Simulation summary

| Crystal | Symmetry | System | measured | Functional | Remark | Result |
|---|---|---|---|---|---|---|
| SnSSe | - | two-dimensional crystal, bilayer, 0° twist, S atop S | - | PET-OMAD-S+D3(BJ) (machine-learned potential) | - | interlayer binding energy of the bilayer 0.504 J/m² |
| MgBePH | P3m1 | - | - | r2SCAN+rVV10 | - | calculated VBM–CBM gap 0.0 eV |
| SnAgF3 | R3c, no. 161 | - | - | r2SCAN+rVV10 | - | mass per unit volume 6.22 g/cm³; cohesive energy per atom 3.85 eV per atom |
| Sm3CBi | Cmcm, no. 63 | - | - | DFT-r2SCAN | - | ΔHf -0.7 eV per atom |
| Ta4Cr2O13 | C2/m, no. 12 | - | - | DFT-PBE | - | maximum local magnetic moment 2.29 μB; energy advantage of parallel spin alignment over the best alternative arrangement -11.1 meV per magnetic atom |
| SnZrNi2 | Fm-3m, no. 225 | - | - | r2SCAN+rVV10 | - | ΔHf -0.5 eV per atom |
| PbTlSbO3 | P-1, no. 2 | - | - | r2SCAN+rVV10 | - | mass per unit volume 8.23 g/cm³; cohesive energy per atom 4.03 eV per atom |
| hexagonal BaBr2 | P-62m, no. 189 | - | - | DFT-HSE06 | - | calculated smallest direct band-gap energy Eg,dir 4.93 eV |
| TlNaCO3 | C2/m, no. 12 | - | - | DFT-HSE06 | - | calculated VBM–CBM gap 2.8 eV |
| B1 MgSe | - | uniaxial strain ε = +1.5% along [110] | unstrained MgSe (zinc blende, F-43m): band gap = 4.05 eV (300 K) | RPBE+D3+SOC | - | calculated VBM–CBM gap 1.7 eV |
| V2BaH6 | P6/mmm, no. 191 | - | - | DFT-r2SCAN | - | net magnetic moment μ 0.0 Bohr magnetons per atom |
| Mo2Cs3F9 | R3m, no. 160 | - | - | DFT-r2SCAN | - | maximum local magnetic moment 1.10 μB; saturation magnetisation μ_0M_s 0.00 T; energy advantage of parallel spin alignment over the best alternative arrangement -223 meV per magnetic atom |
| AlBN2 | P-4m2, no. 115 | +2% biaxial strain in (110), no Poisson relaxation | - | DFT-PBEsol | - | mean nearest-neighbor separation 1.716 Å; d_min(Al–first shell) 1.868 Å; maximum distance from Al to its first-shell neighbors 1.868 Å |
| ZnFeI2F2 | I4122 | - | - | r2SCAN+U | - | net magnetic moment μ 0.0 Bohr magnetons per atom |
| NaCl-type ZnS | - | - | - | LDA (VWN) | - | avg. Fermi velocity vF 4.166 10⁵ m/s |
| Fe4Sr4O11 | Pmmm, no. 47 | - | Fe4Sr4O11 (orthorhombic oxygen-vacancy-ordered perovskite, Cmmm): ordered moment = 3.55 μB (powder, for Fe, neutron diffraction) | DFT-r2SCAN | the magnetic order is undecided | maximum local magnetic moment 3.33 μB; saturation magnetisation μ_0M_s 0.38 T; absolute value of the spin polarization at EF 9 %; energy advantage of parallel spin alignment over the best alternative arrangement -1.7 meV per magnetic atom |
| Ge2O3 | R-3, no. 148 | - | - | DFT-HSE06 | - | calculated smallest direct band-gap energy Eg,dir 4.51 eV |
| ZnMgTe2 | P-4m2, no. 115 | +2.4% biaxial strain in (110), no Poisson relaxation | - | PBE+D3(BJ) | - | conduction-band effective mass 0.12 m_0 |
| NiCu2Al3 | P-3m1 | (10-10) surface, 7.1 Å film | - | DFT-PBEsol | - | mean nearest-neighbor separation 2.462 Å; film thickness measured between the outermost atomic centers 5.688 Å; shortest interatomic contact 2.426 Å |
| Na2Te | Fm-3m | -1.6% biaxial strain in the (001) plane | - | DFT-PBE | - | directional harmonic mean hole mass ⟨1/mh*⟩⁻¹ 0.643 m_0; ΔE vs. the undeformed cell 1.935 meV atom⁻¹; direction-averaged in-plane stress σip (positive for tension) -0.594 GPa |
| PdCdF6 | R-3, no. 148 | - | - | r2SCAN+rVV10 | - | B0 44 GPa |
| γ-P3N5 | - | - | P3N5 (amorphous): optical gap = 5.1 eV (film, approximate value) | DFT-r2SCAN | - | calculated VBM–CBM gap 3.2 eV |
| CdTe | - | (001) biaxial strain, ε = -2.4% | unstrained CdTe (F-43m): band gap = 1.45 eV (bulk) | PBE+D3(BJ)+SOC | - | calculated minimum direct band gap 0.411 eV |
| Pt3MgLi2O8 | R-3m, no. 166 | - | - | the RPA on the volume (on PBEsol's orbitals) | - | V_RPA 11.34 Å3/atom |
| Mg3ZnSe4 | R-3m | (11-20) surface, 3.8 Å film | - | DFT-PBEsol | - | specific surface energy 0.3 J/m² |
| Tc2ReC | P-6m2, no. 187 | - | - | DFT-r2SCAN | - | mass per unit volume 13.48 g/cm³; cohesive energy per atom 6.98 eV per atom; electronic density of states at the Fermi level N(EF) 0.532 per eV per atom |
| YAgS2 | I4_1md, no. 109 | - | - | DFT-r2SCAN | - | mass per unit volume 4.93 g/cm³; energy above the convex hull of competing phases 21 meV atom⁻¹; cohesive energy per atom 4.77 eV per atom |
| HfLi2K2Te4 | C2/m, no. 12 | - | - | DFT-HSE06 | - | calculated VBM–CBM gap 1.1 eV |
| rhombohedral Sb | R-3m | at 1 GPa | - | DFT-PBEsol | - | ħω_p,c 1.940 eV |
| UNBr | P4/nmm, no. 129 | - | - | r2SCAN+rVV10 | - | maximum local magnetic moment 1.68 μB; saturation magnetisation μ_0M_s 0.00 T |
| Al3Ni2Th | P6/mmm, no. 191 | - | - | DFT-r2SCAN | - | mass per unit volume 7.28 g/cm³; energy above the convex hull of competing phases -43 meV atom⁻¹; cohesive energy per atom 5.00 eV per atom; electronic density of states at the Fermi level N(EF) 0.41 per eV per atom |
| 3C-SiC | F-43m | at 2 GPa | SiC (3C, F-43m): Poisson's ratio = 0.17 (298 K, isotropic aggregate average from single-crystal elastic constants); SiC (cubic, F-43m) at ambient pressure: C11 = 390 GPa; SiC (β (3C), F-43m) at ambient pressure: Young's modulus = 480 GPa (single crystal, whiskers, along whisker axis); SiC (β, F-43m) at ambient pressure: C12 = 142 GPa (single crystal, 298 K), C44 = 256 GPa (single crystal, 298 K); SiC (β, cubic, F-43m) at ambient pressure: shear modulus = 168.3 GPa | PET-OMAD-S (machine-learned potential) | - | G_Hill 175.0 GPa; Young's modulus (Voigt–Reuss–Hill average) 415.2 GPa; single-crystal elastic constant C11 378.2 GPa; single-crystal elastic constant C12 141.8 GPa; single-crystal elastic constant C44 227.6 GPa; ν (Hill average) 0.186 |